## Co₅PtAl₆ (Cmmm, #65)
r2SCAN results
formation energy: -0.63 eV per atom

## Cu₂NpBr₆ (P2₁/c, #14)
r2SCAN+rVV10 results
hole mass (along b): 6.7 m_e
hole mass (at 6° from the normal to the bc plane): 17 m_e
hole mass (at 6° from c): 21 m_e

## rutile HfO₂
r2SCAN results
computed least direct gap with spin-orbit coupling: 4.52 eV
measured: HfO2 (monoclinic, P21/c): smallest direct gap = 5.61 eV (powder, 300 K, diffuse reflectance)

## ScTaO₄ (P2₁/c, #14), free holes
HSE06 + spin-orbit coupling results
Seebeck coefficient at 600 K (doping 1e+18 per cm³): 686 μV/K
Seebeck coefficient at 600 K (doping 1e+19 per cm³): 488 μV/K
Seebeck coefficient at 600 K (doping 1e+20 per cm³): 293 μV/K
Seebeck coefficient at 600 K (doping 1e+21 per cm³): 122 μV/K